crystal; symmetry; case; theory; remark; result; measured
YMgInS4; #74; Vac_In defect; HSE06; further charges may be stable; "(+3/+1) level relative to the valence band maximum 1.03 eV; (+3/+1) level's depth below the conduction band minimum 0.69 eV; (+1/-3) level relative to the valence band maximum 1.50 eV; (+1/-3) level's depth below the conduction band minimum 0.22 eV"; -
PrB2O4Cl; #2; -; r²SCAN; -; "single-crystal elastic constant C44 21.2 GPa; single-crystal elastic constant C55 17.9 GPa; single-crystal elastic constant C66 58.7 GPa; single-crystal elastic constant C14 3.7 GPa; single-crystal elastic constant C15 -1.0 GPa; single-crystal elastic constant C16 6.6 GPa"; -
I41md NbP(001) on P-62m Pt2Ge(10-11); -; -; r2SCAN+rVV10; -; shortest interatomic distance across the interface 2.46 Å; -
PbFePtO6; P-3; -; r²SCAN; -; "antiferromagnetic ordering temperature 57 K; magnetic transition temperature from mean-field theory (MFT) 75 K; paramagnetic Curie temperature θ_p -75 K; magnon band width 13 meV; highest magnon speed 8.8 km s⁻¹; lowest magnon velocity 4.9 km s⁻¹"; -
Ba4Ir3NbO12; #166; calculated at 600 K; r²SCAN; -; "cubic anharmonic force as a percentage of the harmonic force at classical thermal displacements 21; four-phonon scattering as a percentage of all scattering of heat-carrying phonons 14; percentage contribution of tunneling to thermal conductivity 21"; -
V8N(210) with a Sn(100) overlayer, fit 4; -; -; r2SCAN+rVV10; -; "interfacial work of separation 3.47 J m⁻²; shortest interatomic distance across the interface 2.76 Å; Φ(film) − Φ(substrate) -0.0443 eV"; -
LaNiPdSn2; P4/nmm; -; r²SCAN; -; B_0 101 GPa; -
La4GeSbN; Cmcm; -; r2SCAN+rVV10; -; calculated band-gap energy 0.0 eV; -
Y3Ni2Cu3; #189; -; MACE-MPA-0 (machine-learned potential); -; E_f -0.3 eV per atom; -
Mn2Ni9Sn; #123; -; r²SCAN; -; D(E_F) 0.52 per eV per atom; -
cobalt metavanadate (CoV2O6); #14; -; r2SCAN+U; -; "single-crystal elastic constant C11 177 GPa; single-crystal elastic constant C12 92.0 GPa; single-crystal elastic constant C13 83.6 GPa; single-crystal elastic constant C22 149 GPa; single-crystal elastic constant C23 76.2 GPa; single-crystal elastic constant C33 297 GPa"; -
InGa3Al2Sb6; #8; -; PBEsol+D3; doubtful: the gap is so narrow that the bands may be crossed or inverted; calculated minimum direct band gap 0.139 eV; -
uranium trisilicide (USi3); #221; -; revTPSS; -; V/N 16 Å^3/atom; volume 16.36 Å³/atom (diffraction)
SrCd2Ge2; #139; Cd_Ge^0 defect, vs. pure elements, 25 atoms/cell; r2SCAN+SOC; -; E_form -0.2 eV; -
Sr3Ga3Al2; #63; -; r²SCAN; -; "unscreened free-carrier plasma energy ħω_p 2.58 eV; smallest principal Drude plasma energy ħω_p 1.67 eV; lowest bulk plasmon energy 12.06 eV; absorptance averaged over the solar spectrum in the opaque limit 45 %; light transmittance τ_v of a 10 nm layer 19 %; width of the energy range where the principal components of Re ε differ in sign 0.00 eV"; -
Ga2TaO3; P21/c; -; r²SCAN; -; E_f -2.0 eV per atom; -